Computed values

At the r2SCAN level, CdTe containing 10^17.75 Na atoms/cm³, grown at 1000 °C and anion richness 1 (0 = anion-poor, 1 = anion-rich) (remark: in holes, at the solubility limit) shows a log10 doping limit (cm⁻³) of 19.81.
At the r2SCAN meta-GGA level, Pd$_2$CaGe$_2$ (P4/nmm) shows a formation energy from the elements of -0.70 eV per atom.
According to r2SCAN with independent particles and HSE06's gap, at 193 nm, RaLiF$_3$ (Pm$\bar{3}$m) (gap: HSE06, wavelength: 193, thickness: 500) has a refractive index n at 193 nm (below the direct band gap) of 1.68 and a double refraction at 193 nm (if that is longer than the direct-gap wavelength) of 0.000.
At the HSE06, with the vacuum from r2SCAN+rVV10 level, the (0001) surface of SrCd2Br6 (R-3) shows a surface HSE06 ionization potential of 8.05 eV and an E$_{vac}$ − E$_C$ (HSE06) of 3.85 eV.
At the PBEsol+DMFT at 600 K with J = 0.38 eV, paramagnetic level, MnTlNaO$_4$ (P$\bar{3}$m1) (j: 0.38, double counting: following, kelvin: 600) shows an energy gap from paramagnetic DMFT of 0.0 eV, a ratio of the DMFT effective mass to the band mass of 1.7, a γ$_{DMFT}$ per f.u. of 38.4 mJ/(mol K²), a largest long-lived local moment along one axis in paramagnetic DMFT of 0.7 Bohr magnetons and a maximum root-mean-square z component of the instantaneous local moment in DMFT of 1.77 Bohr magnetons.
At the r2SCAN meta-GGA level, half-Heusler LuNiBi (F-43m) shows a ρ of 11.47 g/cc, an energy above the lowest-energy combination of other phases of -83 meV/atom and a cohesive energy (E$_{coh}$) of 4.45 eV per atom.
According to r2SCAN meta-GGA, rock-salt YAs (under biaxial strain of -1.5% in the (001) plane) (remark: doubtful) has an electron-phonon resistivity at 300 K of 28.7 micro-ohm cm.
Measurements on ZnF2 (P42/mnm) find a volume of 11.55 Å³/atom (diffraction). At the PET-OMAD-S (machine-learned potential) level, rutile ZnF$_2$ shows a volume per atom of 11.6 Å3/atom.